{"formula": "trigonal palladium tantalum sulfide Pd3Ta2S8", "sg": "P-3m1", "xc": "rVV10", "remark": "without LO-TO splitting", "highest optical phonon frequency at Γ [cm^-1]": 461}
{"formula": "orthorhombic intermetallic Zr7Cr", "sg": "Cmmm", "xc": "hybrid DFT (HSE06)", "remark": "without LO-TO splitting", "highest optical phonon frequency at Γ [cm^-1]": 214}
{"formula": "SeTe2", "sg": "P1", "xc": "HSE06+D3", "remark": "without LO-TO splitting", "highest optical phonon frequency at Γ [cm^-1]": 197}
{"formula": "Sr2AgGaF8", "sg": "C2/m", "xc": "DFT (r2SCAN)", "remark": "without LO-TO splitting", "highest optical phonon frequency at Γ [cm^-1]": 539}
{"formula": "orthorhombic Tl2H2I3Br", "sg": "Fmm2", "case": "(001) biaxial strain, ε = -0.5%", "xc": "DFT (r2SCAN)", "remark": "without LO-TO splitting", "highest optical phonon frequency at Γ [cm^-1]": 1245}
{"formula": "rhombohedral intermetallic Rb2KAu3Bi2", "sg": "R-3m", "xc": "DFT-PBEsol", "remark": "without LO-TO splitting", "highest optical phonon frequency at Γ [cm^-1]": 159}
{"formula": "orthorhombic copper nickel fluoride CuNiF4", "sg": "Cmmm", "xc": "r2SCAN+U", "remark": "has imaginary modes; without LO-TO splitting", "highest optical phonon frequency at Γ [cm^-1]": 541}
{"formula": "hexagonal caesium magnesium chloride (CsMgCl3)", "sg": "P6_3/mmc", "xc": "r2SCAN+rVV10", "remark": "without LO-TO splitting", "highest optical phonon frequency at Γ [cm^-1]": 389}
{"formula": "rhombohedral sodium lead tin chloride Na2PbSnCl6", "sg": "R3", "xc": "DFT-PBEsol", "remark": "without LO-TO splitting", "highest optical phonon frequency at Γ [cm^-1]": 226}
{"formula": "Na4ZnAs2", "sg": "R-3m", "xc": "DFT (r2SCAN)", "remark": "without LO-TO splitting", "highest optical phonon frequency at Γ [cm^-1]": 337}
{"formula": "wurtzite cadmium monosulfide", "sg": "P6_3mc", "case": "-1.5% uniaxial strain parallel to [1-100]", "xc": "optB86b-vdW", "remark": "without LO-TO splitting", "highest optical phonon frequency at Γ [cm^-1]": 292, "observed": "CdS (F-43m): highest zone-centre phonon 246 cm⁻¹ (film, 4.1 nm, 100 K, in situ resonant Raman)"}
{"formula": "Ba3Cr2S6", "sg": "I4/mmm", "xc": "DFT (r2SCAN)", "remark": "without LO-TO splitting", "highest optical phonon frequency at Γ [cm^-1]": 396}
{"formula": "rhombohedral intermetallic LaCo4Al3", "sg": "R-3m", "case": "same cell size and shape as LaPt4Al3", "xc": "hybrid DFT (HSE06)", "remark": "without LO-TO splitting", "highest optical phonon frequency at Γ [cm^-1]": 370}
{"formula": "orthorhombic intermetallic PrPtAl", "sg": "Pnma", "xc": "DFT (r2SCAN)", "remark": "without LO-TO splitting", "highest optical phonon frequency at Γ [cm^-1]": 268}
{"formula": "NbV2", "sg": "Fd-3m", "xc": "DFT-PBEsol", "remark": "without LO-TO splitting", "highest optical phonon frequency at Γ [cm^-1]": 360}
{"formula": "AlB2-type titanium diboride", "xc": "AM05", "remark": "without LO-TO splitting", "highest optical phonon frequency at Γ [cm^-1]": 909}
{"formula": "MgAu5Sn", "sg": "P4/mmm", "xc": "hybrid DFT (HSE06)", "remark": "without LO-TO splitting", "highest optical phonon frequency at Γ [cm^-1]": 216}
{"formula": "cubic intermetallic MnFeNiGa", "sg": "F-43m", "xc": "hybrid DFT (HSE06)", "remark": "doubtful: the run may have ended in a false, metastable or unconverged electronic or spin state; without LO-TO splitting", "highest optical phonon frequency at Γ [cm^-1]": 289}
{"formula": "tetragonal barium phosphide Ba2P", "sg": "I4/mmm", "case": "same cell size and shape as Ba2As", "xc": "hybrid DFT (HSE06)", "remark": "without LO-TO splitting", "highest optical phonon frequency at Γ [cm^-1]": 198}
{"formula": "tetragonal In3NSb2", "sg": "I-4m2", "xc": "DFT (LDA)", "remark": "without LO-TO splitting", "highest optical phonon frequency at Γ [cm^-1]": 339}